First-principles data

MnNiCu (space group P4mm) / r2SCAN / density ρ 8.09 g/cm3 / decomposition energy (negative if stable) 63 meV/atom / atomisation energy per atom 4.06 eV atom⁻¹
CuAl3 (space group C2/m) / PBEsol / calculated VBM–CBM gap 0.00 eV
CdZnTe2 (space group P-4m2) / LDA / calculated smallest valence-to-conduction band gap at the same k-point 0.880 eV
Mo3Ru2Al (space group P4/mmm) / PET-OMat-S (machine-learned potential) / elastic stiffness constant C44 144.7 GPa / VRH Poisson's ratio 0.324 / longitudinal wave velocity of the polycrystalline aggregate 6.024 km/s / polycrystalline shear wave velocity 3.072 km/s / Debye temperature Θ_D from the average sound velocity 416.2 K
CaF2-type PtGa2, -2% biaxial strain in the (110) plane / LDA / mean density of states in a window of roughly ±0.2 eV centred on E_F 0.370 states/eV per atom / average v_F 10.62 10⁵ m/s / mean in-plane stress (negative in compression) -3.159 GPa
Ca2NiWO6 (space group R3) / r2SCAN+U / maximum local magnetic moment 1.70 μ_B / net magnetization 0.00 T / energetic preference for ferromagnetism over the lowest-lying alternative ordering -10.8 meV per magnetic atom [measured: Ca2NiWO6 (P21/c): ordered moment = 1.94 μB (for Ni, 10 K, neutron powder diffraction)]
Rb2CuVS4 (space group Fddd) / r2SCAN+rVV10 / mass fraction released as S in the first step 7.3 %
Pb3Hg2S5 (space group Cmcm) / r2SCAN / density ρ 7.32 g/cm3 / decomposition energy (negative if stable) 20 meV/atom / atomisation energy per atom 2.89 eV atom⁻¹